1. tetragonal ReTeSeCl4 (space group #82): r2SCAN+rVV10 E_above_hull 0.0 meV/atom, cohesive energy (E_coh) 3.39 eV/atom, theoretical density 4.59 g/cc, formation energy E_f calculated with spin–orbit coupling (SOC) -0.742 eV/atom
2. orthorhombic Cu4Al3 (space group #63), (710)-oriented surface: r2SCAN surface energy 1.41 J/m2
3. monoclinic Pt3ZnSi5 (space group #15): r2SCAN ρλ figure of merit along the worst transport axis 18.9 ×10⁻¹⁶ Ω m²
4. tetragonal Cs2SnCl2I2 (space group #139), (100)-oriented surface, 8.3 Å thick: HSE06 E_vac − E_VBM 5.26 eV
5. Ca3Rh7B2 (space group R-3m): r2SCAN mean atomic volume 15.6 Å³/atom
6. Mg3Hf2TiN6 (space group C2/m), electrons: r2SCAN + SOC (remark: The undoped crystal's own electrons and holes change the coefficient by 10 μV/K or more up to 10¹⁸ per cm³ at 900 K, and the second set's often at heavier doping and lower temperature too. Those values hang on the gap, and on giving electrons and holes the same relaxation time. r2SCAN usually makes a gap too narrow. HSE06 gives these bands a gap of 1.73 eV) Seebeck coefficient at 900 K and a carrier concentration of 1e+18 cm⁻³ -632 μV/K, Seebeck coefficient at 900 K and a carrier concentration of 1e+19 cm⁻³ -472 μV/K, Seebeck coefficient at 900 K and a carrier concentration of 1e+20 cm⁻³ -279 μV/K, Seebeck coefficient at 900 K and a carrier concentration of 1e+21 cm⁻³ -107 μV/K
7. orthorhombic mercuric chloride (space group #62): B3LYP (remark: it relaxed far from the starting structure) mean atomic volume 37.9 Å³/atom; vs experiment: volume 27.37 Å³/atom (diffraction)
8. cubic ScRhCuZn (space group #216): r2SCAN Sc 3d projected DOS at the Fermi level (states/eV per Sc atom) 0.69, Rh 4d projected DOS at the Fermi level (states/eV per Rh atom) 0.52, Cu 3d projected DOS at the Fermi level (states/eV per Cu atom) 0.10, Zn 3d projected DOS at the Fermi level (states/eV per Zn atom) 0.010
9. monoclinic SrAg3Bi2 (space group #12): r2SCAN+rVV10 ρλ figure of merit along the worst transport axis 80.5 ×10⁻¹⁶ Ω m²
10. orthorhombic La2GaAl (space group #38): r2SCAN mean imaginary dielectric constant ε₂ due to interband transitions at wavelengths of 800 to 2500 nm 29
11. Ti2Zn3Rh3 (space group R-3m), 2 + 2 superlattice: r2SCAN theoretical density 8.731 g/cc, average distance from each atom to its closest neighbor 2.592 angstrom, lattice parameter along the a axis 5.486 angstrom, lattice parameter c 26.29 angstrom, mean nearest-neighbour (NN) distance of rhodium for a coordination number of 12 2.707 angstrom, mean nearest-neighbour (NN) distance of zinc for a coordination number of 12 2.742 angstrom
12. hexagonal ScRu6P4 (space group #187): r2SCAN u_rms,∥c(Sc, 298 K) 0.075 angstrom, square root of the mean-square displacement (MSD) of Sc along an axis normal to c at 298 K 0.096 angstrom, u_rms,∥c(Ru, 298 K) 0.060 angstrom, square root of the mean-square displacement (MSD) of Ru along an axis normal to c at 298 K 0.061 angstrom, u_rms,∥c(P, 298 K) 0.062 angstrom, square root of the mean-square displacement (MSD) of P along an axis normal to c at 298 K 0.062 angstrom
13. rhombohedral Zn3In2Se6 (space group #146), selenium on the indium site, position 3a, x/a = 0, y/b = 0, z/c = 0.16: r2SCAN+rVV10 with HSE06 band edges no. of unpaired electrons for defect charge +1 0.00, no. of unpaired electrons for defect charge 0 1, no. of unpaired electrons for defect charge -1 0.00
14. cubic NiCuAuZn (space group #216): r2SCAN reflectivity (450 nm) 59 %, reflectivity (550 nm) 60 %, reflectivity (633 nm) 56 %, reflectivity (650 nm) 55 %
15. monoclinic HgZn2Se3 (space group #9), zinc vacancy defect, position 4a, x/a = 0.0, y/b = 0.25, z/c = 0.51: HSE06 (2+/0) level relative to the valence band maximum 0.27 eV, (2+/0) level's depth below the conduction band minimum 1.17 eV, (0/2−) level relative to the valence band maximum 0.52 eV, (0/2−) level's depth below the conduction band minimum 0.92 eV
16. Y2CoAg (space group P4/mmm), Al substituting for Co, 1 in 8: r2SCAN DOS within ~0.4 eV of E_F 0.579 states/eV per atom, spin polarization P close to the Fermi level 6.54 %, largest single-site spin moment (m_max) 1.468 Bohr magnetons
17. YbMgGa4 (space group P-6m2), electrons: HSE06 + SOC Seebeck coefficient at 300 K and a carrier concentration of 1e+18 cm⁻³ -10 μV/K, Seebeck coefficient at 300 K and a carrier concentration of 1e+19 cm⁻³ -10 μV/K, Seebeck coefficient at 300 K and a carrier concentration of 1e+20 cm⁻³ -9 μV/K, Seebeck coefficient at 300 K and a carrier concentration of 1e+21 cm⁻³ -8 μV/K
18. SrGa2B2O7 (space group Cmcm), at 300 K: r2SCAN 90% thermal conductivity accumulation frequency at 100 nm grain size 326 cm-1
19. tetragonal SrGa4 (space group #139), (100)-oriented surface: r2SCAN vacuum work function 3.75 eV
20. SrCaTeSe (space group R3m), holes: r2SCAN + SOC Seebeck coefficient at 300 K and a carrier concentration of 1e+18 cm⁻³ 398 μV/K, Seebeck coefficient at 300 K and a carrier concentration of 1e+19 cm⁻³ 210 μV/K, Seebeck coefficient at 300 K and a carrier concentration of 1e+20 cm⁻³ 81 μV/K, Seebeck coefficient at 300 K and a carrier concentration of 1e+21 cm⁻³ 32 μV/K
21. hexagonal Th5Pb3 (space group #193): r2SCAN Pb 6p electron count per atom (filled states) 2.7, lead 6p band centre (filled states only, Fermi level at zero) -2.08 eV
22. triclinic C10H6Cl3NO2S (space group #2): r2SCAN+rVV10 Bader partial charge averaged over C sites 0.30 e, Bader partial charge averaged over H sites 0.05 e, Bader partial charge averaged over O sites -1.18 e, Bader partial charge averaged over N sites -1.37 e, Bader partial charge averaged over S sites 0.95 e, Bader partial charge averaged over Cl sites -0.18 e
23. tetragonal Y2Cr2O7 (space group #88): r2SCAN+U largest phonon frequency in the Brillouin zone 733 cm-1, average phonon wavenumber 358 cm-1, T_D derived from the average phonon frequency 687 K, maximum phonon gap width Δω_max 9 cm-1, zero-point vibrational energy (ZPVE) 66.6 meV/atom, mass-specific isochoric heat capacity at 298 K 0.533 J/g·K
24. Ta2Nb3Mo2 (space group C2/m): r2SCAN interband part of Im ε(ω) at a photon energy of 3 eV 21, interband part of Im ε(ω) at a photon energy of 5 eV 19